Calculated properties

[a learned potential, quasi-harmonic to first order, at constant pressure, on a structure that the potential relaxed and DFT didn't] orthorhombic Y2WOs3Al8 [Cmcm]: Cp at 300 K (MLIP) = 318 J/(mol K)
[PET-OMat, harmonic (on a structure that the potential relaxed and DFT didn't)] Ni2Mn3O8 [C2/m]: upper edge divided by lower edge of the lowest-frequency gap in the phonon spectrum computed with a machine-learning force field (1 without a gap) = 1, zero-point vibrational energy (ZPVE) from a machine-learning interatomic potential = 73.1 meV per atom, vibrational contribution to the entropy at T = 298 K (ML potential) = 203 J/(mol K), constant-volume heat capacity CV at 298 K (MLIP, harmonic approximation) = 238 J/(mol K)
[DFT (PBEsol)] AuAgLi2 [Fm-3m]: lowest zone-center optical phonon frequency (negative if imaginary) = 88.01 cm-1, average linear CTE at 300 K = 28.67 ppm/°C, mode-averaged Grüneisen parameter at T = 300 K = 2.062, heat capacity at 300 K under constant pressure = 93.64 J/(mol K), entropy at 298.15 K = 135.56 J/(mol K)
[DFT (PBEsol)] α-magnesium (Mg): entropy at 298.15 K = 31.52 J/(mol K) [measured: standard entropy = 32.7 J/(mol K) (hcp, 298 K)]
[PET-MAD, anharmonic (SCPH), at 300 K, on a structure that the potential relaxed and DFT didn't] tetragonal Rb2LiScSb2 [P-4m2], temperature: 300: V(300 K) from SCPH with an ML potential = 34.33 Å³/atom, SCPH vibrational entropy S_vib at 300 K (MLIP) = 247.8 J/(mol K)
[a learned potential, harmonic, on a structure that the potential relaxed and DFT didn't] monoclinic Li2CdCl4 [Pc]: upper edge divided by lower edge of the lowest-frequency gap in the phonon spectrum computed with a machine-learning force field (1 without a gap) = 1.05, zero-point vibrational energy (ZPVE) from a machine-learning interatomic potential = 34.5 meV per atom, vibrational contribution to the entropy at T = 298 K (ML potential) = 232.4 J/(mol K)
[PET-OMAD-S (machine-learned potential)] trigonal ScYAlN3 [P3m1]: entropy at 298.15 K = 100.68 J/(mol K)
[DFT (PBEsol)] rock salt hafnium monoboride (HfB) [Fm-3m]: average linear CTE at 300 K = 5.940 ppm/°C, mode-averaged Grüneisen parameter at T = 300 K = 1.321, heat capacity at 300 K under constant pressure = 41.14 J/(mol K), entropy at 298.15 K = 47.02 J/(mol K)
[DFT (PBEsol)] trigonal Ti2TaC2N [P-3m1]: lowest zone-center optical phonon frequency (negative if imaginary) = 153.2 cm-1, average linear CTE at 300 K = 5.983 ppm/°C, linear thermal expansivity normal to the c-axis at 300 K = 5.888 ppm/°C, αc at 300 K = 6.173 ppm/°C, mode-averaged Grüneisen parameter at T = 300 K = 1.796, heat capacity at 300 K under constant pressure = 110.04 J/(mol K)
[PET-OMAD-S (machine-learned potential)] L12 TiZn3 [Pm-3m]: lowest zone-center optical phonon frequency (negative if imaginary) = 137.4 cm-1, average linear CTE at 300 K = 18.42 ppm/°C, mode-averaged Grüneisen parameter at T = 300 K = 1.861, heat capacity at 300 K under constant pressure = 97.64 J/(mol K), entropy at 298.15 K = 135.96 J/(mol K)
[harmonic phonons (r²SCAN+U, with PBEsol+U's Born charges)] orthorhombic LiNi2O4 [Imma]: average phonon frequency (r2SCAN+U) = 444 cm-1, highest lattice vibrational frequency from r2SCAN with a Hubbard U correction = 700 cm-1, zero-point vibrational energy (ZPVE) calculated with r2SCAN+U = 82.6 meV per atom, harmonic lattice specific heat at T = 298 K at the r²SCAN+U level = 119.0 J/(mol K)
[PET-OMAD-S (machine-learned potential)] rock-salt NaBr [Fm-3m]: average linear CTE at 300 K = 40.60 ppm/°C, mode-averaged Grüneisen parameter at T = 300 K = 1.655, heat capacity at 300 K under constant pressure = 51.54 J/(mol K), entropy at 298.15 K = 86.74 J/(mol K) [measured: linear thermal expansion coefficient = 43 10⁻⁶/K (NaCl type), Grüneisen parameter = 1.72, heat capacity = 51.38 J/(mol K) (298 K), standard entropy = 86.82 J/(mol K) (B1, 298 K)]
[PET-OMat, harmonic (on a structure that the potential relaxed and DFT didn't)] tetragonal Mn3Ni4Be2Tl [I4/mmm]: upper edge divided by lower edge of the lowest-frequency gap in the phonon spectrum computed with a machine-learning force field (1 without a gap) = 1.66, zero-point vibrational energy (ZPVE) from a machine-learning interatomic potential = 43.6 meV per atom, vibrational contribution to the entropy at T = 298 K (ML potential) = 286 J/(mol K), constant-volume heat capacity CV at 298 K (MLIP, harmonic approximation) = 219 J/(mol K)
[DFT (PBEsol)] otavite (CdCO3) [R-3c]: direction-averaged optical dielectric constant = 3.387, average linear CTE at 300 K = 8.248 ppm/°C, mode-averaged Grüneisen parameter at T = 300 K = 1.010, heat capacity at 300 K under constant pressure = 81.85 J/(mol K), entropy at 298.15 K = 98.00 J/(mol K), directionally averaged long-wavelength refractive index = 1.840 [measured: linear thermal expansion coefficient = 19 10⁻⁶/K (along c), heat capacity = 82 J/(mol K) (298 K), standard entropy = 25.2 cal/(mol K) (298 K), refractive index = 1.607 (calcite type, at 589 nm, along c)]
[r²SCAN, quasi-harmonic to first order, at constant pressure] rhombohedral LiNb4S8 [R3m]: r2SCAN isobaric heat capacity at 300 K = 292 J/(mol K)
[r²SCAN+rVV10, quasi-harmonic to first order, at constant pressure, with the electrons' part, if any] zinc-blende ZnSe [F-43m]: r2SCAN isobaric heat capacity at 300 K = 47.6 J/(mol K) [measured: heat capacity = 49 J/(mol K) (300 K)]
[DFT (PBEsol)] cubic ordered Al0.75In0.25P [P-43m]: average linear CTE at 300 K = 3.324 ppm/°C, mode-averaged Grüneisen parameter at T = 300 K = 0.500, heat capacity at 300 K under constant pressure = 42.38 J/(mol K), entropy at 298.15 K = 47.78 J/(mol K)
[PBEsol, harmonic] ThPtGe [P63mc]: upper bound over lower bound of the lowest phononic bandgap from DFT-PBEsol (taken as 1 without a gap) = 1.42, PBEsol zero-point energy = 21.9 meV per atom, PBEsol vibrational entropy S_vib at 298 K = 128.7 J/(mol K)
[r²SCAN, quasi-harmonic to first order, at constant pressure, with the electrons' part, if any] orthorhombic NiSi2P3 [Imm2]: r2SCAN isobaric heat capacity at 300 K = 123.6 J/(mol K)
[PBEsol, quasi-harmonic to first order, at constant pressure, with the electrons' part, if any] hexagonal Zr3IrTe3 [P6_3/m]: Cp at 300 K (PBEsol) = 173.6 J/(mol K)
[PET-MAD, harmonic (on a structure that the potential relaxed and DFT didn't)] Rb2La2ZnTe5 [Cmcm]: upper edge divided by lower edge of the lowest-frequency gap in the phonon spectrum computed with a machine-learning force field (1 without a gap) = 1.09, zero-point vibrational energy (ZPVE) from a machine-learning interatomic potential = 16.4 meV per atom, vibrational contribution to the entropy at T = 298 K (ML potential) = 492 J/(mol K), constant-volume heat capacity CV at 298 K (MLIP, harmonic approximation) = 245 J/(mol K)
[PET-OMat, anharmonic (SCPH), at 300 K, on a structure that the potential relaxed and DFT didn't] tetragonal Th2HgP2O2 [P4_2/nmc], temperature: 300: V(300 K) from SCPH with an ML potential = 19.81 Å³/atom, SCPH vibrational entropy S_vib at 300 K (MLIP) = 219.8 J/(mol K)
[PET-OMAD-S (machine-learned potential)] trigonal SrCd2As2 [P-3m1]: lowest zone-center optical phonon frequency (negative if imaginary) = 61.01 cm-1, average linear CTE at 300 K = 14.61 ppm/°C, linear thermal expansivity normal to the c-axis at 300 K = 12.33 ppm/°C, αc at 300 K = 19.18 ppm/°C, mode-averaged Grüneisen parameter at T = 300 K = 1.387, heat capacity at 300 K under constant pressure = 123.25 J/(mol K)
[PBEsol, quasi-harmonic to first order, at constant pressure, with the electrons' part, if any] rhombohedral Th2CN [R-3m]: Cp at 300 K (PBEsol) = 92.4 J/(mol K)
[a learned potential, harmonic, at constant volume, on a structure that the potential relaxed and DFT didn't] triclinic TlVI4 [P-1]: constant-volume heat capacity CV at 298 K (MLIP, harmonic approximation) = 146.4 J/(mol K)
[PBEsol+DMFT at 600 K] LaNiO3 [R-3c], double counting: following, kelvin: 600: minimum of the magnetic-ion character at the VBM and at the CBM (DMFT, 0 if gapless or if the gap is set by a wide band) = 0.0 %, electronic heat capacity coefficient by DMFT = 11.5 mJ/(mol K²) [measured: LaNiO3 (R-3c): Sommerfeld coefficient = 11.7 mJ/(mol K²) (on a single crystal)]
[PBEsol, harmonic] Li3AlP2 [I-42d]: upper bound over lower bound of the lowest phononic bandgap from DFT-PBEsol (taken as 1 without a gap) = 1, PBEsol zero-point energy = 56.5 meV per atom, PBEsol vibrational entropy S_vib at 298 K = 116.4 J/(mol K), harmonic lattice specific heat at 298 K computed with the PBEsol functional = 124.2 J/(mol K)
[DFT (PBEsol)] zinc blende aluminum phosphide (AlP): average linear CTE at 300 K = 2.898 ppm/°C, mode-averaged Grüneisen parameter at T = 300 K = 0.452, heat capacity at 300 K under constant pressure = 41.32 J/(mol K), entropy at 298.15 K = 42.46 J/(mol K) [measured: linear thermal expansion coefficient = 4.5 10⁻⁶/K (300 K), heat capacity = 42 J/(mol K) (zincblende, 298.15 K), standard entropy = 47.3 J/(mol K) (zincblende, 298.15 K)]
[PET-OMAD-S (machine-learned potential)] cubic LiGa3 [Pm-3m]: lowest zone-center optical phonon frequency (negative if imaginary) = 90.97 cm-1, average linear CTE at 300 K = 37.65 ppm/°C, mode-averaged Grüneisen parameter at T = 300 K = 2.979, heat capacity at 300 K under constant pressure = 103.76 J/(mol K), entropy at 298.15 K = 153.72 J/(mol K)
[PET-OMAD-S (machine-learned potential)] cubic LiRuGa2 [Fm-3m]: lowest zone-center optical phonon frequency (negative if imaginary) = 166.6 cm-1, average linear CTE at 300 K = 14.83 ppm/°C, mode-averaged Grüneisen parameter at T = 300 K = 1.871, heat capacity at 300 K under constant pressure = 92.72 J/(mol K), entropy at 298.15 K = 125.60 J/(mol K)
[r²SCAN, harmonic] Heusler Pd2HfAl: upper-to-lower edge frequency ratio of the lowest phonon band gap (r2SCAN, 1 if no gap) = 1.52, r2SCAN zero-point vibrational energy = 24.9 meV per atom, r2SCAN phonon entropy Sph(298 K) = 160.4 J/(mol K), r2SCAN harmonic phonon heat capacity at 298 K = 95.6 J/(mol K)
[r²SCAN, harmonic] triclinic thulium hydroxide (Tm(OH)3) [P1]: upper-to-lower edge frequency ratio of the lowest phonon band gap (r2SCAN, 1 if no gap) = 1.03, r2SCAN zero-point vibrational energy = 165.1 meV per atom, r2SCAN phonon entropy Sph(298 K) = 109.2 J/(mol K)